Computed values

compound  space group  system  theory  remark  result  measured
ordered CuBSe0.5S1.5  C2, monoclinic  substitutional fluorine on the selenium site (FSe), in the growth environment that most promotes this defect  r2SCAN with HSE06 band edges  -  defect formation energy of the +1 charge state for EF at the valence band edge 0.70 eV; defect formation energy of the 0 charge state for EF at the valence band edge 2.23 eV; defect formation energy of the -1 charge state for EF at the valence band edge 4.05 eV; defect formation energy of the -2 charge state for EF at the valence band edge 6.44 eV; defect formation energy of the -3 charge state for EF at the valence band edge 8.95 eV  -
ErHoO2S  P3m1, trigonal  -  r2SCAN shifted to the HSE06 gap  -  long-wavelength index of refraction 2.16; high-frequency dielectric constant ε∞ 4.65; optical constant n at 589 nm 2.21; Δn (long-wavelength limit) 0.001; birefringence at a wavelength of 589 nm 0.000; V-number 31  -
ilmenite-type SnMgO3  -  hydrogen interstitial (H_i), in the growth environment that most promotes this defect  r2SCAN with HSE06 band edges  further charges may be stable  defect formation energy of the +1 charge state for EF at the valence band edge -1.99 eV; defect formation energy of the -1 charge state for EF at the valence band edge 6.76 eV  -
Sr3WP4 (strontium tungsten phosphide)  R3m, rhombohedral  -  r2SCAN  -  mean atomic volume 27.3 A^3/atom  -
Sr8MgPt2  C2/m  -  r2SCAN  elastically unstable  C44 6.9 GPa; C55 14.6 GPa; C66 -3.3 GPa; C15 -1.3 GPa; C25 -5.1 GPa; C35 1.4 GPa  -
Mo2CaGe2C  P4/mmm, tetragonal  -  r2SCAN  -  Ca-site Vzz -1.87 ×10²¹ V/m²; ηQ(Ca) 0.00; unsigned quadrupole coupling constant (QCC) of Ca 1.84 MHz; highest pure quadrupole resonance frequency of calcium 0.394 MHz; Mo-site Vzz 18.5 ×10²¹ V/m²; ηQ(Mo) 0.68  -
LuCo3B2 (lutetium cobalt boride)  P6/mmm, hexagonal  -  r2SCAN  -  Lu-site Vzz 24.3 ×10²¹ V/m²; ηQ(Lu) 0.01; unsigned quadrupole coupling constant (QCC) of Lu 2047 MHz; highest pure quadrupole resonance frequency of lutetium 439 MHz; Co-site Vzz 4.81 ×10²¹ V/m²; ηQ(Co) 0.50  -
RhAs2 (rhodium arsenide)  P21/c, monoclinic  substitutional carbon on the arsenic site (CAs), Wyckoff position 4e (0.16, 0.13, 0.82), at the chemical potential limit most favorable to the defect  r2SCAN with HSE06 band edges  -  defect formation energy of the 0 charge state for EF at the valence band edge 3.65 eV; defect formation energy of the -1 charge state for EF at the valence band edge 3.66 eV  -
intermetallic PdAuIn4  P4/mmm, tetragonal  -  r2SCAN  -  bulk modulus K 81 GPa  -
Ca4P6O19  P-1, triclinic  -  r2SCAN  -  Fröhlich α (electrons) 3.25; polaron binding energy for electrons 186 meV; electron-polaron mass m_pol 1.1 m_0; Fröhlich coupling constant α for holes 23.4; mean energy of the longitudinal polar phonons 55 meV  -
intermetallic Co4PtNi4  I4/mmm, tetragonal  -  r2SCAN+rVV10  -  density of states within about 0.4 eV of the Fermi energy 0.866 states/eV per atom; spin polarisation near the Fermi level -67.25 %; largest atomic spin magnetic moment 2.025 Bohr magnetons  -
SnGeS3  P21/c, monoclinic  -  HSE06+D3  -  mean atomic volume 23.2 A^3/atom  volume = 24.47 Å³/atom (diffraction)